Calculated properties

Ga3AlP2Sb2 (Cmm2), +4.5% uniaxial strain along [001] by BLYP => V/N 27.7 Å³/atom
Ba2OHI, (100) film, about 12 Å thick (on the ordered crystal's own axes), with Sr for the outermost Ba by WC => EA 1.08 eV
SiTe (Cmc2₁) by r²SCAN+D4 => interlayer sliding barrier 5.22 meV/Å^2
chalcostibite CuSbS2 (Pnma), interstitial Sb, in the growth that favours it most by r²SCAN+rVV10 with HSE06 band edges (remark: further charges may be stable) => defect formation energy ΔHD,q (q = +3, EF = EV) 0.49 eV, defect formation energy ΔHD,q (q = +2, EF = EV) 1.89 eV, defect formation energy ΔHD,q (q = +1, EF = EV) 1.73 eV, defect formation energy ΔHD,q (q = 0, EF = EV) 2.69 eV, defect formation energy ΔHD,q (q = -1, EF = EV) 3.58 eV
SnPdRhLaSb (P4/nmm), tin-119 Mössbauer spectra by DFT-r2SCAN => Sn isomer shift relative to CaSnO₃ or SnO₂ 1.64 mm/s, electric quadrupole splitting at the tin nucleus 0.55 mm/s, electric field gradient (EFG) Vzz at tin nuclei -6.58 ×10²¹ V/m², quadrupole asymmetry parameter for tin 0.00
Ga₂SiS (I4̄2d), T = 600 K by DFT-r2SCAN => a-axis phonon thermal conductivity κph 5.8 W/(m K), lattice thermal conductivity along the b axis 5.8 W/(m K), lattice thermal conductivity κl in the c direction 6.0 W/(m K)
MnMg₄Te₄Se (I4̄) by r²SCAN+rVV10 and HSE06 (remark: signs depend on the cell's orientation) => piezoelectric charge coefficient d14 6.0 pC/N, piezoelectric charge coefficient d15 4.6 pC/N, piezoelectric charge coefficient d31 2.5 pC/N, piezoelectric charge coefficient d36 5.8 pC/N
Ti₂AlC (0001) (P6₃/mmc)/Ca₂Sn (100) (Pnma) by r²SCAN+rVV10 => shortest distance across the interface 2.85 Å, dipole potential step across the interface 2.80 eV
Mo₃WSe₄Te₄ (Pmm2), neutral Se-site vacancy (V_{Se}) (next to 3 Mo), periodic cell with 24 atoms by rVV10 => computed gap between the highest occupied and lowest unoccupied levels 0.145 eV
Ga₂AsSb (Cm), -3% uniaxial deformation along [100] by DFT-PBEsol => frequency of the lowest Γ-point optical mode (negative values denote imaginary frequencies) 40.30 cm-1
Ga₃Co₄Zr₂ (Cmce) by DFT-r2SCAN => V/N 14.2 Å³/atom
GaPtPd₂ (P4/mmm) by DFT-r2SCAN => electric field gradient (EFG) Vzz at palladium nuclei -4.65 ×10²¹ V/m², quadrupole asymmetry parameter for palladium 0.35, Pd quadrupolar coupling magnitude 74.2 MHz, highest-frequency Pd NQR line 21.8 MHz, electric field gradient (EFG) Vzz at gallium nuclei 0.73 ×10²¹ V/m², quadrupole asymmetry parameter for gallium 0.00
Mn₂K₃Cl₂F₅ (I4/mmm) by r²SCAN+U => Néel transition temperature 46 K, mean-field transition temperature TMF 91 K, paramagnetic Curie–Weiss temperature -97 K, magnon band width 9.4 meV, maximum spin-wave velocity 3.7 km/s
Sn₂Rh (Fm3̄m), -1% isotropic strain within the (001) plane by DFT-r2SCAN => average DOS within approximately ±0.2 eV of the Fermi level 0.356 states/eV per atom, avg. Fermi velocity vF 8.967 10⁵ m/s, energy relative to the unstrained structure 1.871 meV atom⁻¹, avg. in-plane stress (+ = tension) -1.510 GPa
Co₉FeCr₂ (P4/mmm) by DFT-r2SCAN => width of the hyperbolic frequency range 0.00 eV, mean imaginary dielectric constant ε₂ due to interband transitions at wavelengths of 800 to 2500 nm 56
In₂SrSe₄ (Fddd), N at the Se position (N_{Se}), Wyckoff position 32h (0.01, 0.0, 0.16) by r²SCAN+rVV10 with HSE06 band edges => ZPL position for electron capture by a center of charge 0 1.68 eV, reorganisation energy λ for electron capture by a centre of charge 0 0.70 eV, avg. phonon energy (e⁻ capture at q = 0) 16 meV, lower limit of the Huang-Rhys parameter for electron capture at q = 0 44.6, classical barrier for nonradiative electron capture in the 0 charge state 0.34 eV, PL peak position for radiative electron capture by the 0 charge state 0.98 eV
SnMnO₄ (Cmmm) by r²SCAN+U shifted to the HSE06 gap => a-axis refractive index at 589 nm 2.41, real part of the refractive index for E ∥ b at 589 nm 2.35, index of refraction along c at a wavelength of 589 nm 2.66
IrO₂ (101) (P4₂/mnm)/CaGeN₂ (101) (I4̄2d) by r²SCAN+rVV10 => shortest distance across the interface 1.93 Å, dipole potential step across the interface 2.55 eV
Zn₅Ba₂Ge (Cmcm) by DFT-r2SCAN => minimum Zn–Ge interatomic distance 2.57 Å, closest Zn–Zn contact distance 2.58 Å, minimum Ba–Zn interatomic distance 3.27 Å
LaIrAl5 (P4/mmm) by DFT-r2SCAN => reflectivity at 450 nm 48 %, reflectivity at 550 nm 47 %, reflectivity at 633 nm 53 %, reflectivity at 650 nm 53 %
Hg₅AgPd₆ (P2/m) by DFT-r2SCAN => G-modulus 38 GPa, E 105 GPa
CrLaCl₂F₄ (I4/mmm) by r²SCAN+rVV10 => net spin moment 0.38 μ_B/atom
HgNa₂S₂ (I4/mmm) by DD-RSH-CAM => computed E_gap 3.66 eV
low-pressure Mg₃BN₃ by r²SCAN+rVV10 => K0 110 GPa
La2Sc2TeSe5 (Amm2) by a learned potential, harmonic, on a structure that the potential relaxed and DFT didn't => minimum optical mode frequency at Γ from a machine-learning force field (MLFF, imaginary modes negative) 61 cm-1, highest Γ-point phonon frequency without LO-TO splitting (machine-learning potential) 285 cm-1, minimum phonon frequency over cell-doubling q-points with a machine-learned interatomic potential (negative values denote imaginary frequencies) 25 cm-1, imaginary soft-mode frequency from an ML potential (most negative value, 0 if none) 0 cm-1, phonon ω_max (MLIP) 305 cm-1, first moment of the normalised phonon DOS from a machine-learned potential 141 cm-1
Pt₆VNb (P4/mmm) by DFT-r2SCAN => quadrupole asymmetry parameter for niobium 0.00, electric field gradient (EFG) Vzz at vanadium nuclei 1.09 ×10²¹ V/m², quadrupole asymmetry parameter for vanadium 0.00
Be₃ZnRbF₉ (P6̄c2) by DFT-r2SCAN (remark: signs depend on the cell's orientation) => piezoelectric stress coefficient e22 0.08 C m⁻²
Sc₄PSe₃ (Pm3̄m) by DFT-r2SCAN (remark: doubtful) => average DOS within approximately ±0.2 eV of the Fermi level 0.482 states/eV per atom
In₀.₅₆₂₅Ga₀.₄₃₇₅As₀.₃₁₂₅P₀.₆₈₇₅–In₀.₅₆₂₅Al₀.₁₈₇₅Ga₀.₂₅As heterointerface, strained to InP (001) by HSE06+SOC => conduction band offset ΔEc (positive if lower in In₀.₅₆₂₅Ga₀.₄₃₇₅As₀.₃₁₂₅P₀.₆₈₇₅) -0.157 eV, valence band offset ΔEv (positive if lower in In₀.₅₆₂₅Al₀.₁₈₇₅Ga₀.₂₅As) -0.0877 eV, computed Eg(In₀.₅₆₂₅Ga₀.₄₃₇₅As₀.₃₁₂₅P₀.₆₈₇₅) 1.13 eV, computed Eg(In₀.₅₆₂₅Al₀.₁₈₇₅Ga₀.₂₅As) 0.882 eV
NiAs-type SnAu by WC => ΔHf -0.13 eV per atom; vs experiment: formation enthalpy = -30.5 kJ/mol (at 273 K, by metal solution calorimetry)
Sr₃P₄O₁₃ (P1̄) by DFT-r2SCAN => average net Bader charge per Sr atom 1.72 e, average net Bader charge per P atom 3.87 e, average net Bader charge per O atom -1.59 e
Al₃FeSi₂ (Pbcn) by DFT-r2SCAN => phonon energy at 50% accumulation of the 77 K electrical resistivity 19 meV